hybrid DFT (HSE06) run on Tl2DyHoSe4 (P2/m) (remark: 4f levels left out) finished: computed minimum direct band gap = 1.82 eV, computed Eg (with SOC) = 1.57 eV, computed direct gap Eg,dir with spin-orbit coupling included = 1.76 eV
hybrid DFT (HSE06) run on IGZO (P2/m, no. 10), Sn_{Ga}-V_{O} associate, ordered alloy phase (remark: shallow levels aren't counted) finished: most positive stable charge state = 3 e, q_min (most negative stable charge) = 1 e
PET-OMat-S (machine-learned potential) run on AlInPAs (P3m1, no. 156) finished: formation energy per atom = -0.3 eV per atom
DFT (r2SCAN) run on L21 InMnCu₂ finished: atomic volume = 15 Å^3/atom [experiment: volume = 15.02 Å³/atom (diffraction)]
r²SCAN+rVV10 run on Y₅Te₈ (C2/m, no. 12) finished: density of states at the Fermi level with spin-orbit coupling = 0.29 per eV per atom
DD-RSH-CAM run on Ca2TiO4 (Pnma), interstitial H finished: (+1/-1) charge transition level above the VBM = 5.31 eV, (+1/-1) charge transition level below the CBM = 2.34 eV
r²SCAN+rVV10 run on Y₃Al₅O₁₂(100) with a NdCd(100) overlayer (remark: this method failed a lab check: work of separation) finished: ideal work of separation = 1.78 J/m2
r²SCAN + SOC run on NbBi₃O₇ (P1̄, no. 2), mobile holes (h⁺) finished: absolute Seebeck coefficient S(T = 600 K) at doping level N = 1e+18 cm⁻³ = 686 uV/K, absolute Seebeck coefficient S(T = 600 K) at doping level N = 1e+19 cm⁻³ = 488 uV/K, absolute Seebeck coefficient S(T = 600 K) at doping level N = 1e+20 cm⁻³ = 295 uV/K, absolute Seebeck coefficient S(T = 600 K) at doping level N = 1e+21 cm⁻³ = 118 uV/K
HSE06 + SOC run on half-Heusler TiIrAs (F-43m), electrons finished: absolute Seebeck coefficient S(T = 600 K) at doping level N = 1e+18 cm⁻³ = -513 uV/K, absolute Seebeck coefficient S(T = 600 K) at doping level N = 1e+19 cm⁻³ = -328 uV/K, absolute Seebeck coefficient S(T = 600 K) at doping level N = 1e+20 cm⁻³ = -214 uV/K, absolute Seebeck coefficient S(T = 600 K) at doping level N = 1e+21 cm⁻³ = -144 uV/K
r²SCAN, against HSE06's band edges run on ordered BeSe₀.₇₅S₀.₂₅ (P6₃mc, no. 186), point defect As_{Se} finished: acceptor ionization energy ΔEA from the valence band edge = 1.21 eV, depth of the defect's deepest level from the nearer band edge = 1.21 eV, peak position of the acceptor luminescence band = 2.56 eV, classical capture barrier height in the configuration coordinate diagram = 3.79 eV
rSCAN run on InCu₃Ag₂ (P6̄2m, no. 189) finished: computed VBM–CBM gap = 0.0 eV
r²SCAN+rVV10 run on CH4N3Rb (Pnma) finished: electron effective mass along b = 0.56 m_e, effective mass of electrons along the crystallographic c axis = 4.3 m_e, me*[100] = 5.2 m_e
DFT (r2SCAN) run on Os₄Sr₁₁O₂₄ (I4₁/a, no. 88) finished: mean atoms-in-molecules (AIM) basin volume for Sr = 16.1 Å^3, mean atoms-in-molecules (AIM) basin volume for Os = 9.6 Å^3, mean atoms-in-molecules (AIM) basin volume for O = 13.8 Å^3
SevenNet-l3i5 (machine-learned potential) run on Nb2V3Fe (R-3m), +3% biaxial strain in the (0001) plane finished: atomic volume = 15 Å^3/atom
HSE06+BSE run on WLu₆O₁₂ (R3̄, no. 148) (remark: doubtful) finished: ground-state direct-exciton binding energy = 0.725 eV, lowest dipole-allowed exciton energy = 3.938 eV, index of refraction n at a wavelength of 589 nm accounting for electron-hole attraction = 2.185
r²SCAN+rVV10 run on Pu₂PaCs₃Te₆ (C2/m, no. 12) finished: number of electrons in occupied 5f states per Pu atom = 5.5, occupied Pu 5f band center relative to the Fermi level = -0.89 eV, number of electrons in occupied 5s states per Te atom = 1.7, occupied Te 5s band center relative to the Fermi level = -11.39 eV, number of electrons in occupied 5p states per Te atom = 4.6, occupied Te 5p band center relative to the Fermi level = -2.88 eV
DFT (PBEsol) run on SrAu2In5 (C2/m) finished: formation energy per atom = -0.4 eV per atom
DFT (r2SCAN) run on Ru2OF5 (P3121) finished: valence band effective density of states Nv at 300 K = 4.8e+20 cm⁻³, energy offset ΔE to the next same-spin valence band = 0.03 eV, energy separation between the spin-up and spin-down valence-band maxima = 0.05 eV
DFT (r2SCAN) run on Cr₂W₅V₅ (C2/m, no. 12) finished: compression modulus = 256 GPa
MS1 run on Pt₅W (P4/mmm, no. 123) finished: mean density of states in a window of roughly ±0.2 eV centred on EF = 1.119 states/eV per atom
DFT (r2SCAN) run on zinc monoarsenide (Cm, no. 8) finished: real dielectric function ε1(633 nm) = 21, ε2 at 633 nm = 9.6
DFT (r2SCAN) run on ZnRuLa (P6̄2m, no. 189) finished: R at λ = 450 nm = 59 %, R at λ = 550 nm = 65 %, R at λ = 633 nm = 67 %, R at λ = 650 nm = 67 %
DFT (r2SCAN) run on Pd₁₂Ni₃V (P4/mmm, no. 123) finished: net magnetization = 0.22 T
DFT (r2SCAN) run on AgZr₃ (Imm2, no. 44) finished: real dielectric function ε1(633 nm) = -4.9, ε2 at 633 nm = 25
DFT (r2SCAN) run on LN-type zinc metastannate, +2.25% [0001] uniaxial strain, lateral dimensions fixed finished: average nearest-neighbor distance = 2.012 Å, shortest Sn–neighbor distance in the first coordination shell = 2.057 Å, first-shell Sn bond distance (max.) = 2.112 Å
DFT (r2SCAN) run on InGa3N4 (P-43m), (110) surface, ending in N over 2 Ga, from the bulk band edges finished: surface ionization energy = 6.1 eV
r²SCAN+rVV10 shifted to the HSE06 gap run on C4H8Br2CuN2O4 (C2/c) finished: principal index of refraction at λ = 589 nm with vibration direction 3° from c = 1.71, index of refraction for b-polarized light (589 nm) = 1.75, index of refraction at 589 nm approximately perpendicular to the bc-plane = 2.32
DFT (r2SCAN) run on MnAl6 (Cmcm), (001) surface, ending in half a plane of Al over Al finished: work function φ = 4.2 eV
DFT (r2SCAN) run on PtRuFeTa (Pmmm, no. 47) finished: mean Bader charge on tantalum atoms = 1.47 e, mean Bader charge on iron atoms = 0.38 e, mean Bader charge on ruthenium atoms = -0.58 e, mean Bader charge on platinum atoms = -1.27 e
r²SCAN+rVV10 run on AlIn₃Li₄Si₄ (P4̄3m, no. 215) finished: computed VBM–CBM gap = 0.6 eV
r²SCAN+rVV10 run on AgBaP (Cmcm, no. 63) finished: E above hull = 94 meV per atom, cohesion energy = 3.78 eV per atom, theoretical density = 5.63 g cm⁻³
PET-OMAD-S (machine-learned potential) run on Al₄Ga₂Ba (Cmmm, no. 65) finished: frequency of the lowest Γ-point optical mode (negative values denote imaginary frequencies) = 32.79 cm^-1